DFT results

* orthorhombic ordered MgSe₀.₅S₀.₅ (Pmmn), pH: 7: a Pourbaix diagram (r²SCAN, with tabulated energies of ions and oxides) ΔG_pbx (pH 7, 1.23 V) 4.23 eV atom⁻¹, fraction of atoms, not counting oxygen and hydrogen, that pass into solution or the gas phase at pH 7 and a potential of 1.23 V 100 %, PBR based on oxygen-containing solid products (pH 7, 1.23 V) 0.0
* rhombohedral CaMgIn₄S₈ (R3m): r²SCAN + spin-orbit coupling (remark: The undoped crystal's own electrons and holes change the coefficient by 10 μV/K or more up to 10¹⁸ per cm³ at 900 K, and the second set's often at heavier doping and lower temperature too. Those values hang on the gap, and on giving electrons and holes the same relaxation time. r2SCAN usually makes a gap too narrow. HSE06 gives these bands a gap of 1.52 eV) Sa (undoped, 600 K) -829 μV K⁻¹, Sa (undoped, 900 K) -548 μV K⁻¹, Sc (undoped, 600 K) -828 μV K⁻¹, Sc (undoped, 900 K) -544 μV K⁻¹
* tetragonal TiIr₂Pt (P4/mmm): r2SCAN computed band gap 0.00 eV
* trigonal RbGaThBr₆ (P3̄1c): r²SCAN+rVV10 ΔEf -1.63 eV atom⁻¹